CaSc4Au5 (P4/mmm) by r2SCAN -> plasma frequency 4.79 eV, r.m.s. Fermi speed 5.62 ×10⁵ m/s, ρλ 12.5 ×10⁻¹⁶ Ω m², ħω_p,min 3.44 eV, max. plasma freq. 5.34 eV, resistivity–mean free path product along the best axis 10.4 ×10⁻¹⁶ Ω m²
orthorhombic BaMg$_{10}$Al$_2$ (Fmmm) by r2SCAN -> cell volume per atom 24 Å³/atom
hexagonal BaGa$_2$Sn$_3$ (P6/mmm) by r2SCAN -> ⟨q$_{Bader}$⟩(Ba) 1.31 e, ⟨q$_{Bader}$⟩(Ga) -0.21 e, ⟨q$_{Bader}$⟩(Sn) -0.30 e
cubic EuHg (Pm-3m) by r2SCAN -> ε″ (interband, 0.5 eV) 47, ε″ (interband, 0.75 eV) 54, ε″ (interband, 1 eV) 36, ε″ (interband, 1.25 eV) 26, ε″ (interband, 1.5 eV) 17, ε″ (interband, 2 eV) 12
tetragonal CaY$_2$Mg (P4/mmm) by r2SCAN -> ratio of absorption cross-section to particle volume for a small sphere suspended in water at wavelengths of 400 to 700 nm 32 μm²/μm³, ratio of absorption cross-section to particle volume for a small sphere suspended in water at wavelengths of 700 to 1350 nm 6.3 μm²/μm³
monoclinic Zr$_7$P$_4$ (C2/m) by r2SCAN -> density of states at the Fermi level 0.53 per eV per atom
monoclinic LiTlSnS$_2$ (C2/m) by r2SCAN+rVV10 -> density of states effective mass of holes 0.59 mₑ, N$_V$ (300 K) 1.1e+19 cm^-3, energy offset between the first and second valence bands 0.63 eV
NbS2F2 (P-1), at 300 K by r2SCAN+rVV10 -> 3rd-order/2nd-order force ratio in percent for thermal displacements with classical statistics 15, % of heat-carrying phonon scattering from 4ph processes 6, percentage contribution of tunneling to thermal conductivity 1
Rb2HgNp3S8 (R3m) by r2SCAN+rVV10 -> conduction-band effective mass parallel to the ab plane 7.4 mₑ
RTP (RTP), substitutional carbon on the oxygen site (C$_{O}$), site 4a at 0.11 0.81 0.53, in the growth that favours it most by r2SCAN with HSE06 band edges -> formation energy E$_f$ of the defect with charge +4 for a Fermi level at the top of the valence band -8.15 eV, formation energy E$_f$ of the defect with charge +2 for a Fermi level at the top of the valence band -2.35 eV, formation energy E$_f$ of the defect with charge +1 for a Fermi level at the top of the valence band 0.54 eV
CaAl4O7 (C2/c) by r2SCAN -> 44 component of the elastic stiffness tensor in Voigt notation 64.1 GPa, 55 component of the elastic stiffness tensor in Voigt notation 56.8 GPa, 66 component of the elastic stiffness tensor in Voigt notation 37.9 GPa, 15 component of the elastic stiffness tensor in Voigt notation 16.1 GPa, 25 component of the elastic stiffness tensor in Voigt notation 5.2 GPa, 35 component of the elastic stiffness tensor in Voigt notation -9.4 GPa
Rb4Ga2S5 (P-1) by r2SCAN+rVV10 -> energy above the ground-state hull 4 meV atom⁻¹, E$_{coh}$ per atom 3.55 eV atom⁻¹, ρ 3.38 g/cc
junction between Hg$_{0.25}$Mg$_{0.75}$S$_{0.875}$Te$_{0.125}$ and Al$_{0.875}$Ga$_{0.125}$P$_{0.375}$Sb$_{0.625}$ on a (110) InP substrate by HSE06+SOC -> band offset VBM(first layer) − VBM(second layer) -1.34 eV, calculated band gap E$_g$ of the first layer 2.18 eV, calculated band gap E$_g$ of the second layer 1.38 eV
monoclinic Cd$_3$ZnSe$_3$Te (Pm), -2.4% biaxial strain in the (010) plane by r2SCAN -> calculated direct band gap 1.236 eV
tetragonal Sc$_2$ZrIr$_9$ (P4/mmm) by r2SCAN -> E$_f$ -0.7 eV atom⁻¹
monoclinic Ag$_2$Au$_3$Ga$_2$ (C2/m), (101) slab, top layer Ga, then AgAu by r2SCAN -> vacuum work function 4.7 eV
orthorhombic Al$_2$HfO$_5$ (Cmcm), holes by HSE06+SOC -> thermopower S with 1e+18 carriers/cm³ at 900 K 787 μV/K, thermopower S with 1e+19 carriers/cm³ at 900 K 588 μV/K, thermopower S with 1e+20 carriers/cm³ at 900 K 392 μV/K, thermopower S with 1e+21 carriers/cm³ at 900 K 209 μV/K
CuInSe$_2$ (110) covered by BaO (100) by r2SCAN+rVV10 -> interface separation energy 0.680 J/m^2, shortest nearest-neighbour distance across the interface 2.08 angstrom, interfacial dipole shift -2.56 eV
monoclinic BaLaAgO$_3$ (P2$_1$/m), conduction electrons by r2SCAN+SOC -> peak relaxation-time-normalized power factor at 300 K 8.0 ×10¹⁰ W/(m K² s), peak relaxation-time-normalized power factor at 600 K 20 ×10¹⁰ W/(m K² s), peak relaxation-time-normalized power factor at 900 K 28 ×10¹⁰ W/(m K² s)
tetragonal MnCu$_2$Al$_3$ (P4/mmm) by r2SCAN -> ⟨q$_{Bader}$⟩(Mn) -0.60 e, ⟨q$_{Bader}$⟩(Cu) -1.43 e, ⟨q$_{Bader}$⟩(Al) 1.15 e
monoclinic Rb$_2$SnSeS$_2$ (C2/m) by r2SCAN+rVV10 -> energy above the ground-state hull 0.0 meV atom⁻¹, E$_{coh}$ per atom 3.43 eV atom⁻¹, ρ 3.60 g/cc, energy of formation including the spin-orbit interaction -1.101 eV atom⁻¹
orthorhombic magnesium orthovanadate (Cmce), +1.2% uniaxial strain along [001] by r2SCAN -> static ε$_r$ 9; vs experiment: unstrained Mg3V2O8 (Cmce): static permittivity 9.59 (polycrystal, microwave measurement at 13.69 GHz)
amorphous As$_{0.32}$Se$_{0.31}$S$_{0.19}$Ge$_{0.18}$ by r2SCAN+rVV10 (remark: a learned potential made the glass) -> mass density 4.04 g/cc
monoclinic Zr$_4$Ir$_4$Si$_3$Ge (Pm), -4.5% uniaxial strain along [100] by HSE06 -> electronic density of states near the Fermi level (within about 0.4 eV) 0.427 states/eV per atom, energy relative to the unstrained structure 29.54 meV atom⁻¹, tension-positive uniaxial stress -12.98 GPa